Calculated properties

Cd3MnFe4Ga4S16 (P1) / HSE / computed smallest direct band-gap energy Eg,dir 2.45 eV / density 3.63 g/cc / decomposition energy ΔEd (compound minus competing phases) 33 meV atom⁻¹
Zn2SiS2 (R3m) / r²SCAN / computed smallest direct band-gap energy Eg,dir 0.62 eV
tetragonal SrCo2Ga2 (#139) / HSE / lowest optical phonon frequency at Γ (imaginary shown as negative) 114.1 cm-1
orthorhombic Zn3Cd2In2S8 (#22), -2.4% biaxial strain in the (001) plane / GGA-PBEsol / lowest optical phonon frequency at Γ (imaginary shown as negative) 39.38 cm-1
tetragonal BeZnSn2As4 (#82), conduction-band electrons / r²SCAN + SOC (remark: The undoped crystal's own electrons and holes change the coefficient by 10 μV/K or more up to 10¹⁸ per cm³ at 900 K, and the second set's often at heavier doping and lower temperature too. Those values hang on the gap, and on giving electrons and holes the same relaxation time. r2SCAN usually makes a gap too narrow. HSE06 gives these bands a gap of 1.09 eV) / peak thermoelectric power factor per relaxation time at 300 K 12 ×10¹⁰ W/(m K² s) / peak thermoelectric power factor per relaxation time at 600 K 44 ×10¹⁰ W/(m K² s) / peak thermoelectric power factor per relaxation time at 900 K 82 ×10¹⁰ W/(m K² s)
monoclinic Ba2Ni3O8 (#12) / r²SCAN+U / average Bader volume of Ba 24.5 Å^3 / average Bader volume of Ni 7.0 Å^3 / average Bader volume of O 12.5 Å^3
hexagonal Ba2AuZnGe2 (#187) / r²SCAN / interband imaginary permittivity ε″ at 0.5 eV 17 / interband imaginary permittivity ε″ at 0.75 eV 16 / interband imaginary permittivity ε″ at 1 eV 12 / interband imaginary permittivity ε″ at 1.25 eV 20 / interband imaginary permittivity ε″ at 1.5 eV 17 / interband imaginary permittivity ε″ at 2 eV 14
SrTaO3 (P4/mbm) / r²SCAN (remark: metallic, and in good metals electrons carry most of the heat) / B/G ratio 2.20 / vl 6.11 km/s / transverse sound velocity 3.25 km/s / average acoustic velocity 3.63 km/s / Debye temp. 459 K / κph,min 1.3 W/(m·K)
wurtzite BeTe (#186), Ga substituting for Be (Ga_Be) / DD-RSH-CAM (remark: further charges may be stable) / (-1/+1) level relative to the valence band maximum 2.08 eV / (-1/+1) level's depth below the conduction band minimum 1.07 eV
YTe on Si(111) / r²SCAN with HSE06 band edges (remark: this method failed its lab check) / n-type Schottky barrier height 0.63 eV / p-type Schottky barrier height 0.49 eV
orthorhombic Cs2Hg3S4 (#72) / rev-vdW-DF2 / atomic volume 29 Å³/atom; vs measured: volume = 29.19 Å³/atom (293 K, diffraction)
triclinic Sr2AgIrO6(100) surface (#2), terminated by O over O and O / r²SCAN / surface energy per unit area 0.8 J m⁻²